{"compound": "manganese cobalt gallium silicide Mn4Co8Ga3Si", "space_group": "No. 166", "method": "r2SCAN meta-GGA", "E_above_hull [meV per atom]": 1, "cohesive energy E_c [eV per atom]": 4.29, "density of states at the Fermi energy [per eV per atom]": 0.50, "γ_bare [mJ/(mol K²)]": 18.9, "volumetric mass density [g/cm^3]": 8.55}
{"compound": "Ni-Cu-Au compound NiCu5Au6", "space_group": "No. 71", "method": "r2SCAN meta-GGA", "E_above_hull [meV per atom]": 23, "cohesive energy E_c [eV per atom]": 3.75, "density of states at the Fermi energy [per eV per atom]": 0.33, "γ_bare [mJ/(mol K²)]": 9.5, "volumetric mass density [g/cm^3]": 14.96, "SOC-corrected formation energy [eV per atom]": -0.041}
{"compound": "La-Ti-Pt-Zn compound LaTiPt2Zn", "space_group": "No. 119", "system": "(100) slab, t_film = 6.0 Å", "method": "PBEsol+DMFT", "electronic specific heat coefficient C_el/T [mJ/(mol K²)]": 15.085}
{"compound": "BaLa2IrO6(O2)", "space_group": "P2/m", "method": "r2SCAN meta-GGA", "50 K vibrational entropy [J/(mol K)]": 26, "100 K vibrational entropy [J/(mol K)]": 83, "200 K vibrational entropy [J/(mol K)]": 194, "298 K vibrational entropy [J/(mol K)]": 283, "600 K vibrational entropy [J/(mol K)]": 468, "1000 K vibrational entropy [J/(mol K)]": 614}
{"compound": "V4Co2Si5", "space_group": "Ibam", "method": "r2SCAN meta-GGA", "E_above_hull [meV per atom]": 66, "cohesive energy E_c [eV per atom]": 5.17, "density of states at the Fermi energy [per eV per atom]": 0.44, "γ_bare [mJ/(mol K²)]": 11.4, "volumetric mass density [g/cm^3]": 5.76}
{"compound": "dyscrasite (Ag3Sb)", "space_group": "No. 25", "method": "r2SCAN meta-GGA", "E_above_hull [meV per atom]": 115, "cohesive energy E_c [eV per atom]": 2.67, "density of states at the Fermi energy [per eV per atom]": 0.28, "γ_bare [mJ/(mol K²)]": 2.60, "volumetric mass density [g/cm^3]": 9.38, "SOC-corrected formation energy [eV per atom]": 0.117, "measured": "density = 9.74 g/cm³ (dyscrasite), formation enthalpy = 1.13 kJ/mol, or 0.002928 eV/atom (powder, EMF of galvanic cells against temperature)"}
{"compound": "Mg5RhAg4", "space_group": "P4/mmm", "method": "r2SCAN meta-GGA", "E_above_hull [meV per atom]": 4, "cohesive energy E_c [eV per atom]": 2.82, "density of states at the Fermi energy [per eV per atom]": 0.30, "γ_bare [mJ/(mol K²)]": 7.2, "volumetric mass density [g/cm^3]": 6.29}
{"compound": "NbAs", "space_group": "I41md", "system": "+2.4% biaxial strain in the (100) plane", "method": "PBEsol+DMFT", "remark": "doubtful: the k-mesh, or the interpolation on it, may be too coarse", "electronic specific heat coefficient C_el/T [mJ/(mol K²)]": 0.604, "measured": "NbAs (I41md): Sommerfeld coefficient = 0.09 mJ/(mol K²) (below 7 K, by thermal relaxation calorimetry, on three single crystals together)"}
{"compound": "co-substituted Ag3Sn (Au on 4/18 Ag sites, Ga on 1/6 Sn sites)", "method": "r2SCAN meta-GGA", "volume change relative to the constituent elements [%]": -5.18, "formation enthalpy [eV/atom]": -0.0396, "energy above competing phases [eV/atom]": 0.038}
{"compound": "PbBi2RuO8", "space_group": "P2/m", "method": "r2SCAN meta-GGA", "E_above_hull [meV per atom]": 77, "cohesive energy E_c [eV per atom]": 4.07, "density of states at the Fermi energy [per eV per atom]": 0.11, "γ_bare [mJ/(mol K²)]": 3.1, "volumetric mass density [g/cm^3]": 8.20, "SOC-corrected formation energy [eV per atom]": -0.942}
{"compound": "ScP2S6", "space_group": "No. 146", "method": "r2SCAN+rVV10", "50 K vibrational entropy [J/(mol K)]": 24.3, "100 K vibrational entropy [J/(mol K)]": 76.5, "200 K vibrational entropy [J/(mol K)]": 171.9, "298 K vibrational entropy [J/(mol K)]": 243.9, "600 K vibrational entropy [J/(mol K)]": 387.9, "1000 K vibrational entropy [J/(mol K)]": 499.5}
{"compound": "La-Au-Ga compound LaAu6Ga4", "space_group": "No. 187", "method": "r2SCAN meta-GGA", "E_above_hull [meV per atom]": 9, "cohesive energy E_c [eV per atom]": 3.69, "density of states at the Fermi energy [per eV per atom]": 0.35, "γ_bare [mJ/(mol K²)]": 9.1, "volumetric mass density [g/cm^3]": 12.92, "SOC-corrected formation energy [eV per atom]": -0.449}
{"compound": "Fe-Pd-Pt compound Fe4Pd3Pt", "space_group": "No. 51", "method": "r2SCAN meta-GGA", "E_above_hull [meV per atom]": 28, "cohesive energy E_c [eV per atom]": 4.74, "density of states at the Fermi energy [per eV per atom]": 0.68, "γ_bare [mJ/(mol K²)]": 12.72, "volumetric mass density [g/cm^3]": 11.13, "SOC-corrected formation energy [eV per atom]": -0.157}
{"compound": "Pd-Cu-Ag compound Pd8CuAg", "space_group": "No. 83", "method": "PBEsol+DMFT", "electronic specific heat coefficient C_el/T [mJ/(mol K²)]": 47.11}
{"compound": "Ti-Ta-Co compound TiTaCo2", "space_group": "No. 123", "method": "r2SCAN meta-GGA", "E_above_hull [meV per atom]": 9, "cohesive energy E_c [eV per atom]": 5.82, "density of states at the Fermi energy [per eV per atom]": 0.70, "γ_bare [mJ/(mol K²)]": 6.64, "volumetric mass density [g/cm^3]": 10.35, "SOC-corrected formation energy [eV per atom]": -0.302}
{"compound": "Mg6CuIn2", "space_group": "P-62m", "method": "r2SCAN meta-GGA", "E_above_hull [meV per atom]": 5, "cohesive energy E_c [eV per atom]": 2.22, "density of states at the Fermi energy [per eV per atom]": 0.38, "γ_bare [mJ/(mol K²)]": 8.10, "volumetric mass density [g/cm^3]": 3.87}
{"compound": "Sr4AsPBr2", "space_group": "No. 10", "method": "r2SCAN+rVV10", "molar heat capacity at constant volume at 50 K [J/(mol K)]": 91.2, "molar heat capacity at constant volume at 100 K [J/(mol K)]": 153.6, "molar heat capacity at constant volume at 200 K [J/(mol K)]": 185.6, "molar heat capacity at constant volume at 298 K [J/(mol K)]": 192.8, "molar heat capacity at constant volume at 600 K [J/(mol K)]": 197.6, "molar heat capacity at constant volume at 1000 K [J/(mol K)]": 199.2}
{"compound": "Hf4Ni2S", "space_group": "C2/m", "method": "r2SCAN meta-GGA", "E_above_hull [meV per atom]": 66, "cohesive energy E_c [eV per atom]": 6.11, "density of states at the Fermi energy [per eV per atom]": 0.57, "γ_bare [mJ/(mol K²)]": 9.38, "volumetric mass density [g/cm^3]": 11.63, "SOC-corrected formation energy [eV per atom]": -0.724}
{"compound": "a-W-Si (35 at.% Si, balance W)", "method": "r2SCAN meta-GGA", "remark": "a learned potential made the glass", "DOS at E_F [per eV per atom]": 0.52, "Sommerfeld constant from the bare density of states [×10⁻⁴ k_B/K per atom]": 1.4}
{"compound": "Ni-Pd compound NiPd", "space_group": "No. 51", "system": "under an applied pressure of 9 GPa", "method": "PBEsol+DMFT", "electronic specific heat coefficient C_el/T [mJ/(mol K²)]": 37.02}
{"compound": "tin lead silicide SnPbSi6", "space_group": "No. 111", "method": "r2SCAN meta-GGA", "lowest q = 0 optical phonon frequency ν_opt (minus sign if imaginary) [cm⁻¹]": 63.66, "average linear CTE at 300 K [×10⁻⁶ K⁻¹]": 3.762, "Grüneisen parameter at 300 K": 0.563, "C_P(T = 300 K) [J/(mol K)]": 171.12, "S at 298.15 K [J/(mol K)]": 209.20}
{"compound": "vanadium digermanide (VGe2)", "space_group": "No. 70", "method": "PBEsol+DMFT", "electronic specific heat coefficient C_el/T [mJ/(mol K²)]": 7.170}
{"compound": "cobalt zinc germanide Co3Zn2Ge2", "space_group": "No. 166", "method": "r2SCAN meta-GGA", "E_above_hull [meV per atom]": 73, "cohesive energy E_c [eV per atom]": 3.57, "density of states at the Fermi energy [per eV per atom]": 0.61, "γ_bare [mJ/(mol K²)]": 10.15, "volumetric mass density [g/cm^3]": 8.50}
{"compound": "barium platinum germanide BaPtGe", "space_group": "No. 198", "method": "r2SCAN meta-GGA", "E_above_hull [meV per atom]": 0.0, "cohesive energy E_c [eV per atom]": 4.89, "density of states at the Fermi energy [per eV per atom]": 0.21, "γ_bare [mJ/(mol K²)]": 1.44, "volumetric mass density [g/cm^3]": 8.59, "SOC-corrected formation energy [eV per atom]": -1.000}
{"compound": "Y-Pd-In compound Y3Pd12In", "space_group": "No. 123", "method": "r2SCAN meta-GGA", "E_above_hull [meV per atom]": 8, "cohesive energy E_c [eV per atom]": 4.78, "density of states at the Fermi energy [per eV per atom]": 0.48, "γ_bare [mJ/(mol K²)]": 18.1, "volumetric mass density [g/cm^3]": 10.19}
{"compound": "TiVB4", "space_group": "Immm", "method": "r2SCAN meta-GGA", "E_above_hull [meV per atom]": 6, "cohesive energy E_c [eV per atom]": 6.63, "density of states at the Fermi energy [per eV per atom]": 0.29, "γ_bare [mJ/(mol K²)]": 4.08, "volumetric mass density [g/cm^3]": 4.84}
{"compound": "Zr-Al compound Zr3Al", "space_group": "No. 139", "method": "r2SCAN, harmonic", "r2SCAN ratio of the top to the bottom of the first phonon gap (1 if gapless)": 1.04, "DFT-r2SCAN zero point energy [meV per atom]": 30.7, "harmonic vibrational entropy at 298 K from r2SCAN [J/(mol K)]": 132.8}
{"compound": "tantalum vanadium oxide TaVO4", "space_group": "No. 12", "method": "r2SCAN+U", "molar heat capacity at constant volume at 50 K [J/(mol K)]": 12.6, "molar heat capacity at constant volume at 100 K [J/(mol K)]": 41.4, "molar heat capacity at constant volume at 200 K [J/(mol K)]": 87.0, "molar heat capacity at constant volume at 298 K [J/(mol K)]": 111.0, "molar heat capacity at constant volume at 600 K [J/(mol K)]": 136.8, "molar heat capacity at constant volume at 1000 K [J/(mol K)]": 144.6}
{"compound": "marcasite-type chromium diantimonide (CrSb2)", "method": "r2SCAN meta-GGA", "E_above_hull [meV per atom]": 16, "cohesive energy E_c [eV per atom]": 2.94, "density of states at the Fermi energy [per eV per atom]": 0.24, "γ_bare [mJ/(mol K²)]": 1.71, "volumetric mass density [g/cm^3]": 6.98, "SOC-corrected formation energy [eV per atom]": -0.081, "measured": "Sommerfeld coefficient = 0 mJ/(mol K²) (roughly, within experimental error, below 7 K, from the heat capacity, on a single crystal), density = 7.24 g/cm³ (loellingite)"}
{"compound": "TiW2SiC4", "space_group": "No. 156", "method": "PBEsol+DMFT", "electronic specific heat coefficient C_el/T [mJ/(mol K²)]": 11.344}
{"compound": "IrRuMn2Ti2Si2", "space_group": "No. 115", "method": "r2SCAN meta-GGA", "E_above_hull [meV per atom]": 103, "cohesive energy E_c [eV per atom]": 5.50, "density of states at the Fermi energy [per eV per atom]": 0.43, "γ_bare [mJ/(mol K²)]": 8.08, "volumetric mass density [g/cm^3]": 9.11, "SOC-corrected formation energy [eV per atom]": -0.674}
{"compound": "calcium copper iron germanide CaCuFeGe2", "space_group": "No. 119", "method": "PBEsol+DMFT", "remark": "not the ground state", "electronic specific heat coefficient C_el/T [mJ/(mol K²)]": 32.320}